Simulation summary

Within GFN1-xTB (tight binding), ordered In0.5Ga0.5N [Cm] (uniaxial [100] strain of -0.8%) is found to have a volume of 14.9 Å³ per atom.
Within r²SCAN, Ba2 H6 Li1 Na1 [Pmmn] is found to have a volume of 17.3 Å³ per atom.
Within r2SCAN+rVV10, Co2PtS3 [P-4m2] is found to have a volume of 17.8 Å³ per atom.
Within r²SCAN, Ba1 Cu2 O3 [Fddd] is found to have a volume of 14.4 Å³ per atom.
WSeS [R3m] was studied in rev-vdW-DF2, where its volume equals 19.3 Å³ per atom.
Within r2SCAN+rVV10, Ag5 Cl5 Hg4 P8 [C2/m] is found to have a volume of 21.8 Å³ per atom.
Within PBE, La2Cu2Ag [I4/mmm] is found to have a volume of 23.7 Å³ per atom.
Ga2PAs [R-3m] was studied in vdW-DF, where its volume equals 20.3 Å³ per atom.
Within PBE, Cu3TaSe4 [P-43m] is found to have a volume of 23.7 Å³ per atom.
Cr1 Li2 O3 [I4/mmm] was studied in r2SCAN+U, where its volume equals 8.2 Å³ per atom.
NaLiSr2As2 [Ibam] was studied in r²SCAN, where its volume equals 25.5 Å³ per atom.
When Cl1 O1 V1 (Pmmn) is measured, the volume is 16.44 Å³/atom (diffraction). Within PBE, Cl1 O1 V1 [Pmmn] is found to have a volume of 18.8 Å³ per atom.
Cs4NaBiSe [R3m] was studied in HSE06, where its volume equals 48.5 Å³ per atom.
In experiments on Au1 Zn1 (Pm-3m), the volume is 16.23 Å³/atom (diffraction). Within SevenNet-l3i5 (machine-learned potential), Au1 Zn1 [P63/mmc] is found to have a volume of 19.3 Å³ per atom.
chalcopyrite CuGaTe2 [I-42d] was studied in LDA, where its volume equals 25.8 Å³ per atom.
Within r2SCAN+U, ScCr2ZrF12 [P1] is found to have a volume of 14.4 Å³ per atom.
TiNi3-type ThPd3 [P63/mmc] was studied in r²SCAN, where its volume equals 18.5 Å³ per atom.
Within PBE+D4, Li2AlZn [F-43m] (1 + 1 superlattice) is found to have a volume of 14.5 Å³ per atom.
Within r2SCAN+rVV10, Cs1 Rb2 Ta1 Te5 [Cm] is found to have a volume of 41.3 Å³ per atom.
Within r2SCAN+rVV10, Ca1 Na1 P1 [Pnma] is found to have a volume of 22.6 Å³ per atom.
In experiments on F3 Mn1 (C2/c), the volume is 12.55 Å³/atom (diffraction). Within r2SCAN+U, F3 Mn1 [P312] is found to have a volume of 14.9 Å³ per atom.
Within PBE, C1 N1 Nb4 Si2 [P-3m1] is found to have a volume of 13.9 Å³ per atom.
D03 YMg3 was studied in r²SCAN, where its volume equals 24.3 Å³ per atom.
Ge1 Hf1 V1 [I4/mmm] was studied in r²SCAN, where its volume equals 16.4 Å³ per atom.